Crystal	Space group	System	observed	Functional	Remark	Result
face-centered cubic gold	-	-	Poisson's ratio 0.42 (hard drawn), longitudinal speed of sound 3.355 km/s (cubic, 0 K)	PBEsol	doubtful	νH 0.435; polycrystalline longitudinal elastic wave velocity vl 3.280 km s⁻¹
beryllium telluride	F-43m	-	-	PBEsol	-	νH 0.225; polycrystalline longitudinal elastic wave velocity vl 4.725 km s⁻¹; speed of sound (shear waves, polycrystal) 2.816 km s⁻¹; Debye temperature from elastic wave velocities 330.7 K
cubic rubidium telluride	-	-	-	PBEsol	-	νH 0.306; polycrystalline longitudinal elastic wave velocity vl 2.483 km s⁻¹; speed of sound (shear waves, polycrystal) 1.312 km s⁻¹; Debye temperature from elastic wave velocities 118.5 K
Mo3Ti	Cmmm	-	-	PBEsol	-	νH 0.322; polycrystalline longitudinal elastic wave velocity vl 6.260 km s⁻¹; speed of sound (shear waves, polycrystal) 3.211 km s⁻¹; Debye temperature from elastic wave velocities 430.7 K
sodium hexafluoroantimonate(V)	Fm-3m	-	-	PBEsol	-	νH 0.324; polycrystalline longitudinal elastic wave velocity vl 3.468 km s⁻¹; speed of sound (shear waves, polycrystal) 1.770 km s⁻¹; Debye temperature from elastic wave velocities 223.6 K
zinc-blende ZnSe	F-43m	at 2 GPa	ZnSe (F-43m) at ambient pressure: longitudinal speed of sound 4.37 km/s, transverse speed of sound 2.46 km/s, Debye temperature 270 K (calorimetric, T to 0 limit, from fit to heat capacity data); ZnSe (zinc blende, F-43m) at ambient pressure: Poisson's ratio 0.28	PBEsol	-	νH 0.330; polycrystalline longitudinal elastic wave velocity vl 4.521 km s⁻¹; speed of sound (shear waves, polycrystal) 2.275 km s⁻¹; Debye temperature from elastic wave velocities 272.4 K
Ta	Im-3m	-	Poisson's ratio 0.34 (bcc, 298 K), longitudinal speed of sound 4240 m/s (bcc (A2)), transverse speed of sound 2040 m/s (polycrystal), Debye temperature 246 K (compiled low-temperature limit)	PBE	-	νH 0.345; polycrystalline longitudinal elastic wave velocity vl 4.185 km s⁻¹; speed of sound (shear waves, polycrystal) 2.034 km s⁻¹; Debye temperature from elastic wave velocities 258.2 K
halite (table salt)	-	-	Poisson's ratio 0.26 (rocksalt), longitudinal speed of sound 4.56 km/s (Voigt-Reuss-Hill average of measured elastic constants), transverse speed of sound 2630 m/s (halite), Debye temperature 280 K (calorimetric, Debye fit near T = 0.3 theta)	PBEsol	-	νH 0.257; polycrystalline longitudinal elastic wave velocity vl 4.641 km s⁻¹; speed of sound (shear waves, polycrystal) 2.655 km s⁻¹; Debye temperature from elastic wave velocities 314.0 K
B1 lithium bromide	-	-	Poisson's ratio 0.256 (298 K, isotropic value quoted from compiled elastic data), longitudinal speed of sound 3.624 km/s (rock salt, 295 K, Hill average of single-crystal elastic constants, ultrasonic pulse), transverse speed of sound 2.072 km/s (NaCl structure, polycrystal, derived from elastic constants and density, VRH average), Debye temperature 246.8 K (rock salt, from elastic constants)	LDA	-	νH 0.231; polycrystalline longitudinal elastic wave velocity vl 4.039 km s⁻¹; speed of sound (shear waves, polycrystal) 2.390 km s⁻¹; Debye temperature from elastic wave velocities 296.9 K
N4NbSi3	Pm-3m	-	-	r²SCAN	-	νH 0.335; polycrystalline longitudinal elastic wave velocity vl 7.861 km s⁻¹; speed of sound (shear waves, polycrystal) 3.918 km s⁻¹; Debye temperature from elastic wave velocities 607.0 K
IrNb3	Pm-3n	-	Debye temperature 377 K (calorimetric, specific heat)	PBEsol	-	νH 0.304; polycrystalline longitudinal elastic wave velocity vl 5.740 km s⁻¹; speed of sound (shear waves, polycrystal) 3.049 km s⁻¹; Debye temperature from elastic wave velocities 397.1 K
HfNiGe	F-43m	-	-	PBEsol	-	νH 0.261; polycrystalline longitudinal elastic wave velocity vl 5.127 km s⁻¹; speed of sound (shear waves, polycrystal) 2.918 km s⁻¹; Debye temperature from elastic wave velocities 382.2 K
rock-salt rubidium fluoride	Fm-3m	-	Poisson's ratio 0.299 (NaCl structure, polycrystal, 298 K, Voigt-Reuss-Hill average of single-crystal constants, from single-crystal elastic constants), longitudinal speed of sound 3.42 km/s (rock salt, polycrystal), transverse speed of sound 1.82 km/s (rock salt, polycrystal), Debye temperature 212 K (NaCl structure, 298 K, from elastic constants, from room-temperature elastic constants)	PBE	-	νH 0.274; polycrystalline longitudinal elastic wave velocity vl 3.393 km s⁻¹; speed of sound (shear waves, polycrystal) 1.894 km s⁻¹; Debye temperature from elastic wave velocities 218.7 K
magnesia	Fm-3m	-	Poisson's ratio 0.173 (treated as isotropic solid), longitudinal speed of sound 9.71 km/s (Voigt-Reuss-Hill average of measured elastic constants), transverse speed of sound 5.964 km/s (periclase, polycrystal, 307.6 K), Debye temperature 950 K (cubic, single crystal)	LAK	-	νH 0.182; polycrystalline longitudinal elastic wave velocity vl 9.937 km s⁻¹; speed of sound (shear waves, polycrystal) 6.197 km s⁻¹; Debye temperature from elastic wave velocities 967.5 K
B1 rubidium iodide	-	-	Poisson's ratio 0.309 (298.15 K), longitudinal speed of sound 2.245 km/s (298 K), transverse speed of sound 1.198 km/s (298 K), Debye temperature 115 K (calorimetric, fit at T near theta/2)	PBEsol	-	νH 0.295; polycrystalline longitudinal elastic wave velocity vl 2.235 km s⁻¹; speed of sound (shear waves, polycrystal) 1.206 km s⁻¹; Debye temperature from elastic wave velocities 109.8 K
rock-salt RbCl	Fm-3m	-	Poisson's ratio 0.297 (isotropic average of measured elastic constants), longitudinal speed of sound 3.056 km/s (rock salt, 295 K, Hill average from single-crystal stiffnesses, ultrasonic pulse), transverse speed of sound 1.62 km/s (B1, polycrystal), Debye temperature 161.5 K (rock salt, from elastic constants)	PBE+D3(BJ)	-	νH 0.281; polycrystalline longitudinal elastic wave velocity vl 3.170 km s⁻¹; speed of sound (shear waves, polycrystal) 1.748 km s⁻¹; Debye temperature from elastic wave velocities 175.1 K
zinc-blende CdS	F-43m	-2.25% biaxial strain in the (111) plane	unstrained CdS (P63mc): Poisson's ratio 0.38, Debye temperature 219 K; unstrained CdS (hexagonal, point group 6mm, P63mc): transverse speed of sound 1800 m/s (single crystal, shear mode); unstrained CdS (wurtzite, P63mc): longitudinal speed of sound 4.24 km/s	PBEsol	-	νH 0.388; polycrystalline longitudinal elastic wave velocity vl 4.253 km s⁻¹; speed of sound (shear waves, polycrystal) 1.820 km s⁻¹; Debye temperature from elastic wave velocities 211.7 K
rock-salt lead(II) telluride	-	-	Poisson's ratio 0.28 (rock salt, ultrasonic sound velocity), longitudinal speed of sound 2900 m/s, or 2.9 km/s (NaCl type), transverse speed of sound 1600 m/s (NaCl type), Debye temperature 125 K (cubic, single crystal)	PBEsol	-	νH 0.248; polycrystalline longitudinal elastic wave velocity vl 3.126 km s⁻¹; speed of sound (shear waves, polycrystal) 1.810 km s⁻¹; Debye temperature from elastic wave velocities 185.7 K
half-Heusler NbRuSb	F-43m	-	-	PET-OMAD-S (machine-learned potential)	-	νH 0.338; polycrystalline longitudinal elastic wave velocity vl 5.219 km s⁻¹; speed of sound (shear waves, polycrystal) 2.585 km s⁻¹; Debye temperature from elastic wave velocities 323.0 K
antiperovskite AlCTi3	-	-	Poisson's ratio 0.25 (powder)	PBEsol	-	νH 0.227; polycrystalline longitudinal elastic wave velocity vl 8.486 km s⁻¹; speed of sound (shear waves, polycrystal) 5.043 km s⁻¹; Debye temperature from elastic wave velocities 686.4 K
Li3Sb	Fm-3m	+1.6% uniaxial strain along [110]	-	PBEsol	-	νH 0.176; polycrystalline longitudinal elastic wave velocity vl 4.472 km s⁻¹; speed of sound (shear waves, polycrystal) 2.804 km s⁻¹; Debye temperature from elastic wave velocities 355.9 K
Cu2GaTa	Fm-3m	-	-	PBEsol	-	νH 0.425
LaPb3	Pm-3m	-	-	PBEsol	-	νH 0.310; polycrystalline longitudinal elastic wave velocity vl 2.833 km s⁻¹; speed of sound (shear waves, polycrystal) 1.486 km s⁻¹; Debye temperature from elastic wave velocities 160.9 K
cubic barium chloride	Fm-3m	-	-	rSCAN	-	νH 0.324; polycrystalline longitudinal elastic wave velocity vl 3.782 km s⁻¹; speed of sound (shear waves, polycrystal) 1.928 km s⁻¹; Debye temperature from elastic wave velocities 200.4 K
sphalerite (zinc sulphide)	-	-	Poisson's ratio 0.29 (sphalerite, CVD material), longitudinal speed of sound 5.38 km/s (sphalerite, isotropic polycrystalline average), transverse speed of sound 2.776 km/s (295 K, Voigt-Reuss-Hill average of measured elastic constants), Debye temperature 315 K (zincblende)	PBEsol	-	νH 0.311; polycrystalline longitudinal elastic wave velocity vl 5.462 km s⁻¹; speed of sound (shear waves, polycrystal) 2.859 km s⁻¹; Debye temperature from elastic wave velocities 355.9 K
half-Heusler titanium cobalt antimonide	-	-	longitudinal speed of sound 5.691 km/s (half-Heusler, ceramic), transverse speed of sound 3.23 km/s (half-Heusler, ceramic), Debye temperature 416 K (polycrystal, from elastic constants, from speeds of sound)	PBEsol	-	νH 0.278; polycrystalline longitudinal elastic wave velocity vl 5.871 km s⁻¹; speed of sound (shear waves, polycrystal) 3.257 km s⁻¹; Debye temperature from elastic wave velocities 425.1 K
B3 aluminum antimonide	-	-	Poisson's ratio 0.268 (isotropic average of measured elastic constants), longitudinal speed of sound 4.85 km/s (298 K), transverse speed of sound 2.84 km/s, Debye temperature 292 K (referred to 0 K)	PBEsol	-	νH 0.273; polycrystalline longitudinal elastic wave velocity vl 4.683 km s⁻¹; speed of sound (shear waves, polycrystal) 2.615 km s⁻¹; Debye temperature from elastic wave velocities 281.0 K
rock-salt sodium fluoride	-	-	Poisson's ratio 0.24 (cubic, polycrystal, 293 K), longitudinal speed of sound 5.67 km/s (298 K), transverse speed of sound 3.323 km/s (NaCl structure, polycrystal, derived from elastic constants and density, VRH average), Debye temperature 492 K (from elastic constants at 4.2 K)	LDA	-	νH 0.249; polycrystalline longitudinal elastic wave velocity vl 6.069 km s⁻¹; speed of sound (shear waves, polycrystal) 3.508 km s⁻¹; Debye temperature from elastic wave velocities 512.6 K
AlInP2	P-4m2	+2.4% biaxial strain in the (100) plane	-	PBEsol	-	νH 0.258; polycrystalline longitudinal elastic wave velocity vl 5.688 km s⁻¹; speed of sound (shear waves, polycrystal) 3.247 km s⁻¹; Debye temperature from elastic wave velocities 375.1 K
AlAsInP	Pmm2	-0.5% biaxial strain in the (001) plane	-	PBEsol	-	νH 0.289; polycrystalline longitudinal elastic wave velocity vl 5.238 km s⁻¹; speed of sound (shear waves, polycrystal) 2.851 km s⁻¹; Debye temperature from elastic wave velocities 328.8 K
alpha-calcium fluoride	-	-	Poisson's ratio 0.29 (fluorite), longitudinal speed of sound 6.68 km/s (fluorite), transverse speed of sound 3.66 km/s (fluorite, polycrystal), Debye temperature 474 K (from Debye-type fit to thermal expansion)	PBEsol	-	νH 0.293; polycrystalline longitudinal elastic wave velocity vl 6.648 km s⁻¹; speed of sound (shear waves, polycrystal) 3.598 km s⁻¹; Debye temperature from elastic wave velocities 504.4 K
TaTiMo2	P2/m	-	-	PBEsol	-	νH 0.366; polycrystalline longitudinal elastic wave velocity vl 5.205 km s⁻¹; speed of sound (shear waves, polycrystal) 2.391 km s⁻¹; Debye temperature from elastic wave velocities 318.9 K